First-principles data

## PbSnZn₂Se₄ in No. 160
DFT (PBEsol) results
heat of formation: -0.42 eV atom⁻¹

## TiSb2 in C2/m
r2SCAN meta-GGA results
density of states at the Fermi level with spin-orbit coupling: 0.73 per eV per atom

## rhombohedral TlBiS₂(10-14)/cubic RbAu(110)
r2SCAN+rVV10 results
work of interfacial separation: 0.591 J/m2
shortest interatomic distance across the interface: 2.92 Å
interfacial dipole energy: 1.02 eV

## Ca₂YMg₆ in No. 191
r2SCAN meta-GGA results
heat of formation: -0.04 eV atom⁻¹

## La₃Bi₁₃Ti₁₂O₄₈ in No. 1
HSE06 hybrid DFT results
theoretical band gap with SOC: 3.55 eV

## CuZn2Au3Si2Te8 in P2
HSE06 hybrid DFT results
theoretical VBM–CBM gap: 2.39 eV

## Ca₂AuSn in No. 123
r2SCAN meta-GGA results
bulk modulus B_0: 49 GPa

## LuRuB₂ in No. 62
r2SCAN meta-GGA results
real part of the dielectric function at 633 nm: 7.8
optical dielectric constant (imaginary part, 633 nm): 22

## CrS in C2/c
LAK results
average volume per atom: 18.3 Å³/atom
experiment: CrS (P63/mmc): volume = 14.81 Å³/atom (diffraction)

## In₂Ga₄P₃As₃ in No. 156
r2SCAN meta-GGA results
lowest optical-branch frequency at the BZ center (negative for an imaginary mode): 37.61 cm⁻¹
isotropic average of the lattice thermal conductivity tensor at 300 K: 20.37 W/m·K
basal-plane (⊥ c) lattice thermal conductivity at T = 300 K: 23.39 W/m·K
isotopically pure lattice thermal conductivity κ_pure at 300 K, averaged over x, y and z: 20.70 W/m·K

## BaCu₂GaGe in No. 129
r2SCAN meta-GGA results
heat of formation: -0.29 eV atom⁻¹

## C₈H₂O₃Cl₂ in No. 15
r2SCAN+rVV10 shifted to the HSE06 gap results
direct absorption edge (α = 1 μm⁻¹): 3.51 eV
theoretical onset energy in excess of the band gap E_g: 0.00 eV
direct absorption edge (α = 10 μm⁻¹): 3.79 eV
α_dir(589 nm): 0.00 per μm
maximum theoretical PV efficiency for a 0.5-micrometer-thick absorber (direct absorption only): 1.2 %

## γ-magnesium orthogermanate
r2SCAN meta-GGA results
heat of formation: -2.57 eV atom⁻¹

## Bi₂CuPtO₆ in No. 14
r2SCAN meta-GGA results
net magnetic moment μ: 0.00 μB per atom

## La₂Pd₂Bi in No. 127, neutral antisite bismuth on the lanthanum sublattice (Bi_{La}), 30-atom host supercell
DFT-LDA results
density of states N(E) averaged over approximately E_F ± 0.4 eV: 0.599 states/eV per atom

## Y₄PtAuSe₂ in No. 10
r2SCAN+rVV10 results
energy above the convex hull: 76 meV/atom
cohesive energy per atom: 5.63 eV atom⁻¹
crystal density: 7.68 g cm⁻³
formation enthalpy with spin-orbit coupling: -1.548 eV atom⁻¹

## Mg₃Cd₄Se₂Te₅ in No. 1, gallium on the cadmium site (Ga_{Cd}) (site 1 of 4), substituted fraction x = 1/8
HSE06 hybrid DFT results
remark: doubtful: it includes the strain energy of another functional's geometry
energy of substitution: 1.30 eV

## cubic LuMg(110) on top of hexagonal Li₃P(0001)
r2SCAN+rVV10 with HSE06 band edges results
remark: this method failed a lab check: a barrier's change between two metals on one substrate
n-SBH: -0.27 eV
p-SBH: 1.56 eV

## CaCoGe₂O₆ in No. 15, T/K = 600
r2SCAN+U results
percentage ratio of third-order to harmonic forces under classical thermal sampling: 22
percentage share of four-phonon interactions in the scattering of heat-conducting phonons: 13
percentage of κ_lat carried by phonon coherences: 25

## ordered Ca₃SbAs₀.₅P₀.₅ in No. 14, carbon on the phosphorus site (C_{P}), defect formation energy minimized over growth conditions
r2SCAN+rVV10 with HSE06 band edges results
formation energy with the Fermi level at midgap: 2.56 eV

## thortveitite (scandium disilicate), silicon-site vacancy (V_{Si})
HSE06 hybrid DFT results
remark: further charges may be stable
(2+/+) double donor level above the valence band: 1.64 eV
(2+/+) double donor level below the conduction band: 4.75 eV
(+/0) donor level above the valence band: 2.20 eV
donor ionization energy (+/0): 4.18 eV
(0/2−) transition level above the valence band: 3.23 eV
(0/2−) transition level below the conduction band: 3.16 eV

## LaIr₅Si₂ in No. 71
r2SCAN meta-GGA results
interband part of Im ε(ω) at a photon energy of 0.5 eV: 60
interband part of Im ε(ω) at a photon energy of 0.75 eV: 45
interband part of Im ε(ω) at a photon energy of 1 eV: 33
interband part of Im ε(ω) at a photon energy of 1.25 eV: 31
interband part of Im ε(ω) at a photon energy of 1.5 eV: 31
interband part of Im ε(ω) at a photon energy of 2 eV: 20

## CoMn₂N₃ in No. 164, (10-13)-oriented surface
r2SCAN meta-GGA results
specific surface energy: 1.27 J/m2

## Y2Fe5Ni3B2 in P6mm
r2SCAN meta-GGA results
heat of formation: -0.29 eV atom⁻¹